Simulation summary

Compound	Symmetry	System	lab value	Theory	Remark	Result
Ag2 Zn1 Zr1	#225	cell parameters taken from ZrCu2Zn	-	GGA-PBEsol	-	mean distance to the nearest neighbour 2.654 Å; mean distance from the Ag site to its 8 nearest neighbours 2.654 Å
D022 NbPd3	-	+2.4% shear, axes [001] and [110]	-	GGA-PBEsol	-	mean distance to the nearest neighbour 2.740 Å; shortest distance from Pd to its first shell of neighbours 2.738 Å; longest distance from Pd to its first shell of neighbours 2.804 Å
Mo1 S1 Se3 V1	#156	cell parameters taken from WMoSe3S	-	PBE+D3(BJ)	-	mean distance to the nearest neighbour 2.461 Å; mean distance from the V site to its 6 nearest neighbours 2.471 Å
Al1 Cu1 Hf2	#123	cell parameters taken from Ti2CuAl	-	GGA-PBEsol	-	mean distance to the nearest neighbour 2.700 Å; mean distance from the Hf site to its 12 nearest neighbours 2.753 Å
NbPt2	Immm	-	a = 2.801, b = 3.951, c = 8.459 Å (diffraction, on the paper's own axes)	GGA-PBEsol	-	mean distance to the nearest neighbour 2.783 Å; lattice constant a 2.787 Å; lattice constant b 3.951 Å; lattice constant c 8.452 Å; mean distance from the Nb site to its 12 nearest neighbours 2.796 Å
In2NSb	R3m	on the lattice of In2NAs	-	r²SCAN	-	mean distance to the nearest neighbour 2.280 Å; mean distance from the Sb site to its 4 nearest neighbours 2.670 Å
As1 Ga2 P1	#115	cell parameters taken from Al2PAs	-	GGA-PBEsol	-	mean distance to the nearest neighbour 2.406 Å; mean distance from the Ga site to its 4 nearest neighbours 2.414 Å
Ga6Se5S	-	sheet	-	GGA-PBE	-	mean distance to the nearest neighbour 2.448 Å; height between the outermost atoms 5.162 Å; lattice constant a 3.811 Å; lattice constant b 22.31 Å; mean distance from Se to its 3 nearest neighbours 2.502 Å; mean distance from S to its 3 nearest neighbours 2.381 Å
B2 ScAg	Pm-3m	+3% uniaxial strain along [001], other dimensions held	-	GGA-PBEsol	-	mean distance to the nearest neighbour 2.958 Å; shortest distance from Sc to its first shell of neighbours 2.958 Å; longest distance from Sc to its first shell of neighbours 2.958 Å
MgO	Fm-3m	(110) surface, 8.9 Å film	-	GGA-PBEsol	-	mean distance to the nearest neighbour 2.034 Å; distance between the film's outermost nuclei 7.361 Å; shortest distance between two atoms 2.004 Å
Ca1 Ga1 H1 Si1	#156	biaxial ε_∥ = -1.5%, (0001) plane	-	GGA-PBEsol	doubtful	mean distance to the nearest neighbour 2.051 Å; strain normal to the (0001) plane 1.072 %
A15 V3Si	Pm-3n	on the lattice of V3Ge	-	GGA-PBEsol	-	mean distance to the nearest neighbour 2.422 Å; mean distance from the Si site to its 12 nearest neighbours 2.630 Å
Fe1 Mn1 Te2	#164	(10-10) surface, 10.6 Å thick film	-	GGA-PBEsol	-	mean distance to the nearest neighbour 2.567 Å; distance between the film's outermost nuclei 9.506 Å; shortest distance between two atoms 2.476 Å
Janus SnSSe	P3m1	+3% biaxial strain in the (0001) plane, other dimensions held	-	PBE+D3(BJ)	-	mean distance to the nearest neighbour 2.678 Å; shortest distance from S to its first shell of neighbours 2.652 Å; longest distance from S to its first shell of neighbours 2.652 Å
Cd1 Li1 P1	#216	cell parameters taken from LiZnP	-	GGA-PBEsol	-	mean distance to the nearest neighbour 2.462 Å; mean distance from the Cd site to its 4 nearest neighbours 2.462 Å
Al1 B1 P2	#156	+3% strain along the [1-100] axis, no transverse cell relaxation	-	GGA-PBEsol	-	mean distance to the nearest neighbour 2.090 Å; shortest distance from B to its first shell of neighbours 1.984 Å; longest distance from B to its first shell of neighbours 2.166 Å
Mo2 W3	#69	(010) surface, 8.9 Å thick film	-	GGA-PBEsol	-	mean distance to the nearest neighbour 2.661 Å; distance between the film's outermost nuclei 6.536 Å; shortest distance between two atoms 2.657 Å
W2Si3	I4/mmm	on the lattice of W2Al3	-	r²SCAN	-	mean distance to the nearest neighbour 2.692 Å; mean distance from the Si site to its 10 nearest neighbours 2.733 Å
Au2 Lu1	#139	cell parameters taken from ScAu2	-	GGA-PBEsol	-	mean distance to the nearest neighbour 2.870 Å; mean distance from the Lu site to its 10 nearest neighbours 2.877 Å
Al1 Ba1 Ge1 H1	#156	+1.6% strain along the [0001] axis, no transverse cell relaxation	-	GGA-PBEsol	-	mean distance to the nearest neighbour 2.153 Å; shortest distance from H to its first shell of neighbours 1.745 Å; longest distance from H to its first shell of neighbours 1.745 Å
Cr3Si-type V3Co	-	cell parameters taken from V3Ir	-	GGA-PBEsol	-	mean distance to the nearest neighbour 2.434 Å; mean distance from the Co site to its 12 nearest neighbours 2.644 Å
VSnO4	Cmmm	(100) surface, 9.7 Å film	-	GGA-PBEsol	-	mean distance to the nearest neighbour 1.907 Å; distance between the film's outermost nuclei 9.257 Å; shortest distance between two atoms 1.781 Å
B2 N3 Sb1	#42	cell parameters taken from AlB2N3	-	rev-vdW-DF2	-	mean distance to the nearest neighbour 1.496 Å; mean distance from the Sb site to its 3 nearest neighbours 2.092 Å
Mo2AlN	P63/mmc	on the lattice of Ti2AlN	-	GGA-PBEsol	-	mean distance to the nearest neighbour 2.266 Å; mean distance from the Mo site to its 3 nearest neighbours 2.102 Å